Computed values

| compound | space group | case | measured | method | remark | result |
|---|---|---|---|---|---|---|
| single-layer BiOCl contacted by Ag(111) | - | - | - | r2SCAN+rVV10 | - | Wad (unrelaxed) 0.383 J/m2; sheet-to-surface distance 2.92 Å; work function Φ of the contact 4.62 eV; VL shift on addition of the two-dimensional layer -0.239 eV |
| MgZr4Rh5 | P4/mmm | - | - | r2SCAN | metallic, and in good metals electrons carry most of the heat | bulk-to-shear modulus ratio 4.97; longitudinal wave velocity 4.77 km/s; transverse speed of sound 1.90 km/s; average sound speed v_avg 2.15 km/s; Debye temperature θD 248 K; κph,min 0.72 W/mK |
| Nb5Cu | P4/mmm | - | - | r2SCAN | - | average atomic basin volume of niobium from Bader analysis 17.3 Å^3; average atomic basin volume of copper from Bader analysis 15.5 Å^3 |
| amorphous Ge21Si6Sb28Te45 (at.%) | - | - | - | r2SCAN | a learned potential made the glass | static dielectric constant 30.323 |
| NbWV2S8 | Imm2 | P substituting for S (P_S) (site 2 of 4), 1 in every 16 substituted | - | r2SCAN | - | density of states within about 0.4 eV of the Fermi energy 0.351 states/eV per atom; spin polarisation in the vicinity of the Fermi level 6.13 %; net spin magnetic moment per cell 2.861 μB; largest single-site spin moment (m_max) 1.050 μB |
| TiV6Al2 | C2/m | - | - | r2SCAN | - | V–V nearest-neighbor distance 2.55 Å; NN V–Al separation 2.62 Å; NN Ti–V separation 2.68 Å |
| CuAg2In | I4/mmm | - | - | RPA@r2SCAN | - | heat of formation 0.0 eV atom⁻¹ |
| Ti4AlGeC2 | P-6m2 | - | - | r2SCAN | - | 400–700 nm absorption cross section per volume of a sphere in water in the small-particle limit 14 μm²/μm³; 700–1350 nm absorption cross section per volume of a sphere in water in the small-particle limit 5.4 μm²/μm³ |
| Cs2LaPu3O12 | C2/m | - | - | HSE06 | - | calculated direct band gap 2.51 eV |
| Y2Co2Cu | Immm | - | - | r2SCAN | - | main component Vzz of the EFG tensor at Y 6.14 ×10²¹ V/m²; ηQ(Y) 0.72; main component Vzz of the EFG tensor at Co -3.30 ×10²¹ V/m²; ηQ(Co) 0.41; abs(CQ) for Co 33.5 MHz; Co NQR frequency ν_NQR (highest line) 7.06 MHz |
| BaPdO3 | P6_3cm | - | - | r2SCAN | - | modulus of rigidity 38.2 GPa; Young's modulus E 98.2 GPa; negative ratio of transverse to axial strain 0.29; volumetric mass density 6.44 g/cm3; inverse volume compressibility 75.2 GPa; universal anisotropy index (5G_V/GR + KV/KR − 6) 0.76 |
| Ca3B2N4 | Immm | - | - | r2SCAN shifted to the HSE06 gap | - | long-wavelength refractive index 2.03; high-frequency dielectric constant 4.14; index of refraction n for 589 nm light 2.10; long-wavelength birefringence 0.301; Δn(589 nm) 0.348; threshold energy for direct absorption of 1 per micrometer 4.26 eV |
| PrV2Al20 | Fd-3m | neutral Al-site vacancy (v_Al), Wyckoff position 16c at (0, 0, 0), Al-rich limit | - | r2SCAN | - | formation energy before geometry optimization 0.36 eV; change in total magnetization ΔM (4f moments not counted) 0.0 μB |
| CaGa2S4 | Cccm | absolute temperature 300 K | - | r2SCAN | - | lattice thermal conductivity along the a axis within a single 100 nm grain 4.0 W/mK; κL along b in a single 100 nm grain 1.5 W/mK; phonon thermal conductivity in the c direction inside one 100 nm grain 1.4 W/mK |
| Na2GaBO4 | I-4 | - | - | LDA | - | cell volume per atom 10 A^3/atom |
| Rb3Na3CdBr8 | R-3m | - | - | r2SCAN+rVV10 | - | energy above hull (E_hull) 42 meV/atom; cohesive energy Ec 2.97 eV atom⁻¹; volumetric mass density 3.58 g/cm3 |
| ScIn4N5 | I4/m | - | - | PBEsol | - | Debye temperature (elastic) 524.8 K |
| Ag2SbBS4 | Pmn2_1 | - | - | r2SCAN | - | mean net atomic charge of Ag from Bader analysis 0.43 e; mean net atomic charge of Sb from Bader analysis 1.22 e; mean net atomic charge of B from Bader analysis 1.61 e; mean net atomic charge of S from Bader analysis -0.92 e |
| Ir2Ag3Cu2 | C2/m | - | - | PBEsol | - | heat of formation 0.3 eV atom⁻¹ |
| Ti2Cu2B3 | Cmcm | - | - | r2SCAN | - | volumetric mass density 6.07 g/cm3; energy above the convex hull of competing phases 32 meV/atom; cohesive energy Ec 5.82 eV atom⁻¹; DOS at EF 0.26 per eV per atom |
| CaNbO4 (001) surface | P-1 | - | - | r2SCAN | - | surface energy 0.9 J/m2 |
| CuBrCl | Cm | - | - | r2SCAN+U+rVV10 | - | net magnetic moment μ 0.0 μ_B/atom |
| PbSi3CGe3 | Pmm2 | (100) biaxial strain, ε = +3.6% | - | r2SCAN | - | lowest zone-center optical phonon frequency (negative if imaginary) 78.20 cm⁻¹ |
| KIO3 | R3 | - | KIO3 (P1): volume 17.78 Å³/atom (diffraction) | r2SCAN | - | cell volume per atom 18 A^3/atom |